[HSE06] LiSbSe2 (Fdd2): formation energy = -0.69 eV/atom
[r2SCAN] LiNiAs (Pnma): formation energy = -0.58 eV/atom
[r²SCAN+rVV10] trigonal SbI3: formation energy = -0.37 eV/atom; vs lab value: formation enthalpy -23 kcal/mol (BiI3 type, 298 K)
[r2SCAN] K2Pt3S4 (Fmmm): formation energy = -0.83 eV/atom
[vdW-DF3-opt2] ZrBr (R-3m): formation energy = -1.05 eV/atom
[r2SCAN] ZrTi3N4 (Cmmm): formation energy = -1.90 eV/atom
[r²SCAN+U] MnP2O7 (Pa-3): formation energy = -2.18 eV/atom
[r²SCAN+rVV10] Ba2HfSe4 (I4/mmm): formation energy = -2.04 eV/atom
[r2SCAN] CoNi2Al4 (P4/mmm): formation energy = -0.50 eV/atom
[r²SCAN+rVV10] KBrF4 (I4/mcm): formation energy = -1.78 eV/atom; vs lab value: formation enthalpy -967.4 kJ/mol (quoted from Shagalov's 2010 dissertation)
[r²SCAN+rVV10] ClOF3 (P21/c): formation energy = -0.59 eV/atom
[PBE] Ta2NbRu3 (P4/mmm) (remark: doubtful: it includes the strain energy of another functional's geometry): formation energy = -0.27 eV/atom
[rev-vdW-DF2] Pb2SeCTe5 (P3m1): formation energy = 0.37 eV/atom
[r2SCAN] K2NaAuO2 (Ibam): formation energy = -1.11 eV/atom
[PBE] LiBr (R-3): formation energy = -1.54 eV/atom; vs lab value: LiBr (Fm-3m): formation enthalpy -350.2 kJ/mol (298 K)
[PBE] AgScP2S6 (P-31c): formation energy = -0.67 eV/atom
[r2SCAN] ZrH (P4/nmm): formation energy = -0.40 eV/atom
[HSE06] α-CsSnI3 (Pm-3m): formation energy = -1.02 eV/atom
[PBE] ScCo3 (Pm-3m): formation energy = -0.07 eV/atom
[r²SCAN+rVV10] CaRuSi (P4/nmm): formation energy = -0.70 eV/atom
[r²SCAN+rVV10] beta-PtI2 (P21/c), spin polarization neglected: formation energy = -0.17 eV/atom; vs lab value: PtI2 (phase not stated): formation enthalpy -16.7 kJ/mol (298 K)
[PBEsol] GaAlBN3 (Amm2) (remark: doubtful: it includes the strain energy of another functional's geometry): formation energy = -0.50 eV/atom
[r2SCAN] LaYIr2H4 (Amm2): formation energy = -0.71 eV/atom
[r2SCAN] AgAlSiTe4 (Pc): formation energy = -0.28 eV/atom
[PBEsol] RuIr (P-3m1): formation energy = -0.02 eV/atom
[r²SCAN+rVV10] La2CuRhO6 (R-3): formation energy = -2.38 eV/atom
[PBEsol] RbScS2 (R-3m): formation energy = -1.79 eV/atom
[r2SCAN] Y3C2 (P-3m1): formation energy = -0.42 eV/atom
[PBEsol] HgWO4 (C2/c): formation energy = -1.59 eV/atom; vs lab value: formation enthalpy -1.62 eV/atom (298 K)
[r2SCAN] ordered TiNb2Hg0.5Zn0.5 (Pmmm): formation energy = -0.01 eV/atom
[r2SCAN] PrCoAs2 (P21/m): formation energy = -0.89 eV/atom
[LDA] Heusler LiIrGa2: formation energy = -0.52 eV/atom